Computed values

NiV2O6·4H2O in C2/c by r2SCAN+U shifted to the HSE06 gap -> energy at which direct absorption first reaches 1 per micrometre 4.01 eV, calculated energy difference ΔE (absorption onset minus band gap) 0.01 eV, energy at which direct absorption first reaches 10 per micrometre 4.57 eV, absorption coefficient at 589 nm from direct transitions 0.00 per μm, photovoltaic efficiency limit of a 0.5 μm film from direct optical transitions 0.0 %
Ac1 Fe1 O6 Pu1 in P312 by r2SCAN+U -> energy above the convex hull 53 meV atom⁻¹, ρ_calc 7.61 g/cm^3, SOC-corrected formation energy -2.808 eV atom⁻¹
CdBr2/Bi2Se3 van der Waals heterostructure by HSE06 with r2SCAN's spin-orbit shift -> calculated band gap Eg of Bi2Se3 0.915 eV, calculated band gap Eg of CdBr2 4.38 eV
YIG (YIG) by r2SCAN+U shifted to the HSE06 gap -> long-wavelength refractive index 2.09, high-frequency dielectric constant 4.37, n(589 nm) 2.16, constringence 20, energy at which direct absorption first reaches 1 per micrometre 3.88 eV, calculated energy difference ΔE (absorption onset minus band gap) 0.65 eV; vs measured: refractive index = 2.22 (single crystal, at 1153 nm), electronic permittivity = 4.84 (garnet)
Mn1 Se1 Sn4 Te4 in I4 by GGA-PBEsol -> formation energy per atom -0.24 eV atom⁻¹
PbMnIn2I6 in R3 by HSE -> calculated bandgap 2.69 eV
thallium bismuth telluride (TlBiTe2) in R-3m, hole transport by HSE06 + spin-orbit coupling -> thermopower S with 1e+18 carriers/cm³ at room temperature 137 μV/K, thermopower S with 1e+19 carriers/cm³ at room temperature 171 μV/K, thermopower S with 1e+20 carriers/cm³ at room temperature 73 μV/K, thermopower S with 1e+21 carriers/cm³ at room temperature 38 μV/K
Br2 Cu3 H6 Ni1 O6 in R-3m by r2SCAN+U -> hydrogen electric field gradient (Vzz) 3.79 ×10²¹ V/m², asymmetry parameter of the electric field gradient at H 0.03, magnitude of the H quadrupole coupling constant 0.262 MHz, highest H NQR frequency 0.198 MHz, bromine electric field gradient (Vzz) 4.46 ×10²¹ V/m², asymmetry parameter of the electric field gradient at Br 0.05
Hf1 Nb1 Ta1 in Imma by r²SCAN -> ρ_calc 12.63 g/cm^3, average nearest-neighbour interatomic distance 2.874 angstrom, a-axis length 5.347 angstrom, lattice parameter b 5.660 angstrom, cell parameter along the c axis 7.859 angstrom, average distance from the Nb site to its 6 nearest neighbors 2.735 angstrom
Ga2 In5 in P-1 by r²SCAN -> absorption cross section per unit volume of a small sphere in water from 400 to 700 nm 5.7 μm²/μm³, absorption cross section per unit volume of a small sphere in water from 700 to 1350 nm 1.5 μm²/μm³
Au1 Cu4 Zr1 in F-43m, (111) biaxial strain, ε = +1.6% by PET-MAD-S 1.6 (machine-learned potential) (remark: without LO-TO splitting) -> ω_max(Γ) 325 cm-1
Hf2 N1 Pd1 in R-3m by r²SCAN -> density of states within about 0.2 eV of the Fermi energy 0.541 states/eV per atom, Fermi-surface average of vF 4.220 10⁵ m/s, intraband plasma frequency ωp (isotropic average) 4.460 eV, basal-plane Drude plasma energy ħω_p 4.999 eV, c-axis Drude plasma frequency 3.113 eV, direction-averaged resistivity scaling figure of merit (ρ0λ) 12.08 10⁻¹⁶ Ω m²
Ba2 Cu2 S3 in C2/m by HSE06 + spin-orbit coupling -> thermopower S (undoped, best-conducting direction, 900 K) -167 μV/K, zero-doping Seebeck coefficient at 900 K in the second most conductive principal direction -927 μV/K, undoped Seebeck coefficient along the third-best conducting direction at 900 K -437 μV/K
N6 V2 Y3 in I4/mmm by r²SCAN -> average volume of yttrium atoms by Bader partitioning 12.8 Å³, average volume of vanadium atoms by Bader partitioning 7.5 Å³, average volume of nitrogen atoms by Bader partitioning 13.5 Å³
Fe3 Pb1 Sn2 in P6/mmm by r²SCAN (remark: not the ground state) -> net magnetization 1.23 μB/atom
Cs2 Mo3 O12 Se1 in P63, for T = 600 K by r²SCAN -> κL along a 1.0 W m-1 K-1, b-axis lattice thermal conductivity 1.0 W m-1 K-1, κL,c 0.48 W m-1 K-1
ordered Mg0.6Zn0.4O in C2/m, (010) biaxial strain, ε = +0.75% by MACE-MPA-0 (machine-learned potential) -> softest optical mode frequency at q = 0 (negative if unstable) 125.2 cm-1
CrAsSe4 in C2/m by r2SCAN+rVV10 -> net magnetization 0.38 μB/atom
Ge3 S1 Se2 in C2/m by r²SCAN -> calculated bandgap 0.00 eV
DyZn5 in P6/mmm, (10-10) surface, ending in half a plane of Zn over DyZn by r²SCAN -> work function Φ 4.08 eV
wurtzite beryllium selenide in P63mc, As-on-Se substitution, at the chemical potential limit most favorable to the defect by r2SCAN with HSE06 band edges (remark: further charges may be stable) -> formation energy with the Fermi level at midgap 0.07 eV
C5 Ta4 Ti1 in R-3m, Hf-on-Ta substitution (site 2 of 2), 1-in-16 replacement by r²SCAN -> substitution energy E_sub -0.94 eV
niobium monoboride (NbB) in Pnma by PET-OMAD-S (machine-learned potential) -> volume 11.2 Å^3/atom; vs measured: NbB (Cmcm): volume = 11.39 Å³/atom (diffraction)
O5 Sn2 Zn1 in Cmcm, Er-on-Zn substitution by HSE (remark: 4f levels left out) -> (0/+) level relative to the valence band maximum 2.72 eV, (0/+) level's depth below the conduction band minimum 0.02 eV
CaH2P2O7 in C2/c by r²SCAN -> K0 51 GPa
F7 Ga1 Rb1 Sc1 in Amm2, uniaxial strain ε = +2.4% along [001] by r²SCAN -> volume 13.7 Å^3/atom
Ruddlesden–Popper Sr3V2O7 by spin-polarised G₀W₀@HSE06 (with PBEsol+U's spin-orbit coupling added) -> energy separation between spin-up and spin-down conduction band minima from one-shot GW on HSE06 with spin-orbit interaction 0.00 eV, Eg (HSE06+G0W0+SOC) 2.26 eV, offset of the lowest unoccupied d level above the conduction band edge from HSE06-based G₀W₀ including spin-orbit coupling 0.00 eV
Ba2Mg3H10 in C2/m by r²SCAN -> Ba-projected mean phonon frequency 87 cm-1, Mg-projected mean phonon frequency 247 cm-1, H-projected mean phonon frequency 902 cm-1
Al4 Ir3 Pt1 Y2 in P-4m2 by r²SCAN -> Fermi-level DOS projected onto Y 4d orbitals (per eV per Y atom) 0.62, Fermi-level DOS projected onto Ir 5d orbitals (per eV per Ir atom) 0.38, Fermi-level DOS projected onto Pt 5d orbitals (per eV per Pt atom) 0.11, Fermi-level DOS projected onto Al 3p orbitals (per eV per Al atom) 0.34
VSi2C3 in P3m1 by GGA-PBEsol -> C13 94.21 GPa, C33 417.6 GPa, C44 75.25 GPa, maximum site-projected spin moment 0.183 μ_B, ν_VRH 0.269, vL (polycrystal) 9.911 km/s
Ta5B2P in Fmmm, neutral Ta vacancy (4-fold site), 32-atom cell by TM -> density of states within about 0.4 eV of the Fermi energy 0.319 states/eV per atom
Ba0.25Ca0.75Zn2Si2 in I4/mmm, random alloy by r²SCAN -> average first-neighbour Ba–Zn interatomic distance 3.35 angstrom, average first-neighbour Ba–Si interatomic distance 3.30 angstrom, average first-neighbour Ca–Zn interatomic distance 3.30 angstrom, average first-neighbour Ca–Si interatomic distance 3.23 angstrom